First-principles data

Task: estimate the r2SCAN+D3(BJ) result for BiAs$_{7}$Te$_{12}$ (space group Pm, monoclinic) (remark: doubtful: the gap is so narrow that the bands may be inverted).
Answer: harmonic average of the effective mass of holes over crystal directions 0.224 m_0

Task: estimate the HISS result for Cu$_{2}$InAlSe$_{2}$S$_{2}$ (space group P1, triclinic).
Answer: harmonic average of the effective mass of holes over crystal directions 0.516 m_0, VRH shear modulus G 30.48 GPa, Young's modulus (Voigt–Reuss–Hill average) 79.96 GPa, maximum zone-centre vibrational frequency of the computational cell 435.6 cm-1, enthalpy of mixing ΔH$_{mix}$ from the I-4 end members Cu$_{2}$InAlS$_{4}$ and Cu$_{2}$InAlSe$_{4}$ 4.663 meV atom⁻¹ and Poisson's ratio ν$_{H}$ in the Hill approximation 0.312

Task: estimate the r2SCAN meta-GGA result for NaAgTa$_{2}$N$_{4}$ (space group P1, triclinic) (at 8 GPa).
Answer: harmonic average of the effective mass of holes over crystal directions 1.320 m_0

Q: What does r2SCAN meta-GGA give for Ag$_{3}$InAl$_{2}$Se$_{6}$ (space group I-4, tetragonal) (at 4 GPa)?
A: The harmonic average of the effective mass of holes over crystal directions is 0.450 m_0.

Task: estimate the r2SCAN meta-GGA result for Al5PSb4 (space group R3m) (+1% biaxial strain in the (0001) plane).
Answer: harmonic average of the effective mass of holes over crystal directions 0.224 m_0, energy difference ΔE with respect to the unstrained lattice 2.214 meV atom⁻¹ and average of the two in-plane principal stresses (tension taken as positive) 1.266 GPa

Q: What does rVV10 give for C$_{16}$H$_{11}$BrO (space group P2$_{1}$/c, monoclinic)?
A: The harmonic average of the effective mass of holes over crystal directions is 4.393 m_0.

As measured, CuAlO2 (delafossite 3R, R-3m) has a hole mass of 0.6 m_e (single crystal, in the basal plane, 300 K, ARPES).
Task: estimate the vdW-DF-C09 result for beta-CuAlO$_{2}$ (remark: doubtful: the gap is so narrow that the bands may be inverted).
Answer: harmonic average of the effective mass of holes over crystal directions 4.988 m_0

Q: What does rVV10 give for C6H4BCl3N2Se (space group C2/m) (at 4.5 GPa)?
A: The harmonic average of the effective mass of holes over crystal directions is 1.464 m_0.

Q: What does r2SCAN meta-GGA give for H$_{4}$MnO$_{2}$Cl$_{2}$ (space group C2/m, monoclinic) (-3% uniaxial strain along [001]) (remark: not the ground state; doubtful)?
A: The harmonic average of the effective mass of holes over crystal directions is 1.933 m_0.

Task: estimate the r2SCAN meta-GGA result for AuBiO$_{2}$ (space group P6$_{3}$/mmc, hexagonal).
Answer: harmonic average of the effective mass of holes over crystal directions 1.424 m_0 and median optical excitation energy 5.487 eV

Task: estimate the MGGAC result for KLiCrO$_{4}$ (space group I-4, tetragonal) (+2% biaxial strain in the (001) plane) (remark: doubtful).
Answer: harmonic average of the effective mass of holes over crystal directions 6.957 m_0

Q: What does DFT (PBEsol) give for Ba$_{2}$SrLu$_{4}$O$_{9}$ (space group R32, rhombohedral)?
A: The harmonic average of the effective mass of holes over crystal directions is 0.970 m_0.

Q: What does r2SCAN+D3(BJ) give for LiH$_{3}$O$_{2}$ (space group C2/m, monoclinic) (+1.5% biaxial strain in the (001) plane, other dimensions held) (remark: doubtful)?
A: The harmonic average of the effective mass of holes over crystal directions is 3.535 m_0.

Task: estimate the HSEsol result for C$_{10}$H$_{8}$Cl$_{2}$CuI$_{2}$N$_{2}$ (space group P-1, triclinic) (+1.5% uniaxial strain along [100]).
Answer: harmonic average of the effective mass of holes over crystal directions 1.550 m_0 and maximum atom-resolved spin moment 0.658 μB

Q: What does r2SCAN+D3(BJ)-ATM give for GaSbSSe$_{3}$ (space group P1, triclinic) (remark: doubtful)?
A: The harmonic average of the effective mass of holes over crystal directions is 0.525 m_0.

Q: What does TASK give for Sn$_{3}$N$_{4}$ (space group R-3m, rhombohedral)?
A: The harmonic average of the effective mass of holes over crystal directions is 0.227 m_0.

Q: What does mBJ give for KLaO$_{2}$ (space group P6$_{3}$/mmc, hexagonal) (on the lattice of KYO2)?
A: The harmonic average of the effective mass of holes over crystal directions is 2.391 m_0.

Q: What does TASK give for InGaS2 (space group C2/c) (remark: doubtful)?
A: The harmonic average of the effective mass of holes over crystal directions is 0.548 m_0.

Q: What does DFT (PBEsol) give for CdZn5SSe5 (space group Cm)?
A: The harmonic average of the effective mass of holes over crystal directions is 0.284 m_0, the VRH shear modulus G is 25.64 GPa, the Young's modulus (Voigt–Reuss–Hill average) is 67.84 GPa, the Poisson's ratio ν$_{H}$ in the Hill approximation is 0.323 and the longitudinal acoustic velocity (polycrystalline average) is 4.307 km s⁻¹.

Task: estimate the DFT-LDA result for alpha-PbO (space group P4/nmm).
Answer: harmonic average of the effective mass of holes over crystal directions 2.548 m_0

Q: What does r2SCAN meta-GGA give for SrGa$_{2}$SiN$_{4}$ (space group I-42m, tetragonal)?
A: The harmonic average of the effective mass of holes over crystal directions is 1.276 m_0.

Task: estimate the vdW-DF2 result for Ca$_{2}$PtO$_{4}$ (space group Cmmm, orthorhombic) (at 12 GPa) (remark: doubtful).
Answer: harmonic average of the effective mass of holes over crystal directions 1.572 m_0

Task: estimate the DFT (PBEsol) result for AgSbF$_{4}$ (space group P4/mmm, tetragonal) (remark: doubtful).
Answer: harmonic average of the effective mass of holes over crystal directions 1.643 m_0

Task: estimate the rSCAN result for Cs$_{4}$RbAuO$_{2}$S (space group P4/mmm, tetragonal) (remark: doubtful).
Answer: harmonic average of the effective mass of holes over crystal directions 1.780 m_0